Computed values

With r²SCAN + SOC, we obtain for Ti3VFe8 intermetallic (space group R3m) a MCA constant of 0.082 MJ/m³, a magneto-crystalline anisotropy energy E_MCA of 0.0090 meV per magnetic atom and a spin contribution to the magnetization of 0.93 T. Calculations on BaP10 (space group Cmc21) with r²SCAN shifted to the HSE06 gap yield a calculated absorption onset relative to the band gap of 0.11 eV, a direct-transition absorption onset at α = 10 × 10⁴ cm⁻¹ of 2.64 eV, an α_dir(589 nm) of 2.8 per μm and a theoretical maximum power conversion efficiency of a 0.5 μm thick solar cell from direct absorption of 20.2 %. With r²SCAN+rVV10, we obtain for the calcium yttrium telluride CaY6Te8 (space group Fm-3m) a Re εr at 633 nm wavelength of 3.0 and an imaginary permittivity ε″ at 633 nm of 1.5. Calculations on tetravanadium heptoxide (V4O7) (space group P-1) with r²SCAN+U yield an rms vibrational amplitude of V in the a direction at 298 K of 0.059 Å, a root mean square displacement (RMSD) of V along the crystallographic b axis at 298 K of 0.060 Å, a 298 K rms displacement ⟨u_c²⟩^(1/2) of vanadium atoms of 0.059 Å, an rms vibrational amplitude of O in the a direction at 298 K of 0.071 Å, a root mean square displacement (RMSD) of O along the crystallographic b axis at 298 K of 0.072 Å and a 298 K rms displacement ⟨u_c²⟩^(1/2) of oxygen atoms of 0.072 Å. With r²SCAN+rVV10, we obtain for Rb3Cu2MgBr9 (space group P-3m1) an E above hull of 43 meV per atom, a cohesive energy per atom of 3.01 eV/atom and a D_calc of 4.49 g/cm^3. Calculations on a two-dimensional (2D) nanosheet of ordered WS1.5Te0.5 with r²SCAN+D3(BJ) (remark: doubtful) yield a valence band maximum below the vacuum level of 6.00 eV. Calculations on the zinc gallium tin nitride ZnGa2SnN4 (space group Pc) with r²SCAN+rVV10 yield a shear modulus μ of 90 GPa and a tensile modulus of 230 GPa. With DFT-PBEsol, we obtain for Ba substituting for Ti in Ti3Sn (space group Pm-3m) (1 in 24) a ΔE_sub of 2.76 eV. Calculations on the calcium silver sulfide CaAgS2 (space group P4/mmm) with BLYP yield an average DOS within approximately ±0.2 eV of the Fermi level of 0.351 states/eV per atom and an average Fermi velocity of 6.224 10⁵ m/s. With r²SCAN + SOC, we obtain for Ni12CuAl3 intermetallic (space group P4/mmm) a spin contribution to the magnetization of 0.32 T. With DFT (r2SCAN), we obtain for the cerium silver germanide CeAgGe (space group P63mc) an E above hull of 0.0 meV per atom, a cohesive energy per atom of 4.22 eV/atom and a D_calc of 7.67 g/cm^3. Calculations on CdSnS3 (space group R-3) (on the lattice of ZnSnS3) with HSE06+D3(BJ) yield a frequency of the lowest Γ-point optical mode (negative values denote imaginary frequencies) of 49.17 cm-1. With hybrid DFT (HSE06), we obtain for Rb2BrF7 (space group C2/c) a calculated direct band gap of 5.06 eV, a calculated band-gap energy (incl. SOC) of 4.92 eV and a calculated smallest same-k valence-to-conduction gap with SOC of 4.92 eV. With DFT (r2SCAN), we obtain for CrPd4Pt (space group Pmmm) an unsigned on-site spin magnetic moment (Cr, w/ SOC) of 3.26 μ_B. With MS0, we obtain for the lanthanum manganese niobium oxide LaMnNbO6 (space group P312) (remark: doubtful) an average electron effective mass of 4.17 m0. With HSE06 + SOC, we obtain for holes in ordered Ba0.5Sr0.5O (space group R-3m) a S (900 K, doping 1e+18 cm⁻³) of 929 μV K⁻¹, a S (900 K, doping 1e+19 cm⁻³) of 731 μV K⁻¹, a S (900 K, doping 1e+20 cm⁻³) of 533 μV K⁻¹ and a S (900 K, doping 1e+21 cm⁻³) of 337 μV K⁻¹. With DFT (r2SCAN), we obtain for YScSeS (space group R3m) a wavelength of the dip in reflectivity of 390 nm and a reflectivity at the bottom of the spectral dip of 15 %. Calculations on C6H8Br2HgN2 (space group P-1) with r²SCAN+rVV10 yield a bulk modulus B0 of 12 GPa. With DFT (r2SCAN), we obtain for a Sr atom occupying a Si site (SrSi) in melt-quenched amorphous Si33.33O66.67 (at.%) (mean over sites, Fermi level at the valence band's top, against fcc Sr and Si) (remark: the same calculation in HSE06 failed its lab check; a learned potential made the glass) a formation energy of the 0 charge state of 5.28 eV, a formation energy of the -1 charge state of 7.95 eV and a formation energy of the -2 charge state of 11.09 eV. Calculations on ScAuSi (space group P-6m2) with DFT (r2SCAN) yield a 298 K rms displacement ⟨u_c²⟩^(1/2) of scandium atoms of 0.075 Å, an rms displacement of Sc perpendicular to c at 298 K of 0.081 Å, a 298 K rms displacement ⟨u_c²⟩^(1/2) of gold atoms of 0.079 Å, an rms displacement of Au perpendicular to c at 298 K of 0.071 Å, a 298 K rms displacement ⟨u_c²⟩^(1/2) of silicon atoms of 0.101 Å and an rms displacement of Si perpendicular to c at 298 K of 0.069 Å. With r²SCAN+rVV10, we obtain for the hafnium tantalum vanadium carbide Hf5TaVC3 (space group P3m1) a net magnetic moment μ of 0.18 Bohr magnetons per atom. Calculations on niobium carbide (NbC) (space group P63/mmc) with DFT-PBEsol yield an average DOS within approximately ±0.4 eV of the Fermi level of 0.383 states/eV per atom, a shear modulus (VRH average) of 176.7 GPa, a VRH Young's modulus of 447.6 GPa, a ΔE relative to the B1 phase of 16.04 meV per atom, a νH of 0.267 and a longitudinal sound velocity vl (polycrystalline) of 8.371 km s⁻¹. In the lab, NbC (Fm-3m) shows a shear modulus of 167 GPa (average shear modulus) and a Young's modulus of 429 GPa (polycrystal, 300 K, nanoindentation). In the lab, NbC (fcc, Fm-3m) shows a Poisson's ratio of 0.21. With hybrid DFT (HSE06), we obtain for the Si–vacancy complex (SiIn–VIn) in ZB indium phosphide (remark: Si_In–v_In can rearrange into a lower defect) an acceptor ionization energy (-/0) of 0.44 eV, an E_CBM - E(-/0) of 0.91 eV, an E(2-/-) - E_VBM of 0.76 eV and an E_CBM - E(2-/-) of 0.60 eV. Calculations on Mg8Ag2In intermetallic (space group C2/m) with DFT (r2SCAN) yield a mean Bader effective charge QB of Mg of 1.23 e, a mean Bader effective charge QB of Ag of -3.47 e and a mean Bader effective charge QB of In of -2.81 e. Calculations on LaRhAl4 intermetallic (space group Pmma) with DFT (r2SCAN) yield a ⟨ε2^inter⟩ (800–2500 nm) of 28. Calculations on a (101)-oriented surface of barium indium oxide Ba11In6O3 (space group I4/mcm) (Ba termination above Ba and In2O) with DFT (r2SCAN) yield a vacuum work function of 2.43 eV. Calculations on lanthanum calcium oxyborate (Ca4LaO(BO3)3) (space group Cm) with r²SCAN+D4 yield a calculated bandgap of 4.99 eV. Calculations on Hg2CdTe2S (space group Cmc21) with r²SCAN + SOC (remark: The undoped crystal's own electrons and holes change the coefficient by 10 μV/K or more up to 10¹⁸ per cm³ at 300 K, up to 10¹⁹ at 600 K and up to 10²⁰ at 900 K, and the second set's often at heavier doping and lower temperature too. Those values, of which some even have their sign reversed, hang on the gap, and on giving electrons and holes the same relaxation time. r2SCAN usually makes a gap too narrow. HSE06 gives these bands a gap of 0.47 eV) yield a relaxation-time-normalized electrical conductivity of the undoped crystal parallel to the a axis at 300 K of 0.16 ×10¹⁸ per Ω m s, a relaxation-time-normalized electrical conductivity of the undoped crystal parallel to the a axis at 600 K of 0.79 ×10¹⁸ per Ω m s, a relaxation-time-normalized electrical conductivity of the undoped crystal parallel to the a axis at 900 K of 1.7 ×10¹⁸ per Ω m s, an undoped electrical conductivity over relaxation time along the b axis at 300 K of 0.14 ×10¹⁸ per Ω m s, an undoped electrical conductivity over relaxation time along the b axis at 600 K of 0.70 ×10¹⁸ per Ω m s and an undoped electrical conductivity over relaxation time along the b axis at 900 K of 1.5 ×10¹⁸ per Ω m s. With DFT (r2SCAN), we obtain for BaAgZn2 intermetallic (space group R3m) a ρ(300 K) of 33.2 uOhm cm. With DFT (r2SCAN), we obtain for a (010)-oriented surface of MgAgAu4 intermetallic (space group C2/m) (2 Au termination above MgAg) a surface energy γ of 1.09 J/m^2. Calculations on orthorhombic SrRuO3(100)/cubic BP(110) with r²SCAN+rVV10 (remark: this method failed a lab check: work of separation) yield a work of separation (WoS) of 2.61 J/m^2. With DFT (r2SCAN), we obtain for SrB2S4 (space group Cccm) a frequency of the lowest Γ-point optical mode (negative values denote imaginary frequencies) of 53.80 cm-1, a lattice thermal conductivity (κxx + κyy + κzz)/3 at 300 K of 8.531 W/m·K and an isotopically pure lattice thermal conductivity κ_pure at 300 K, averaged over x, y and z of 8.810 W/m·K.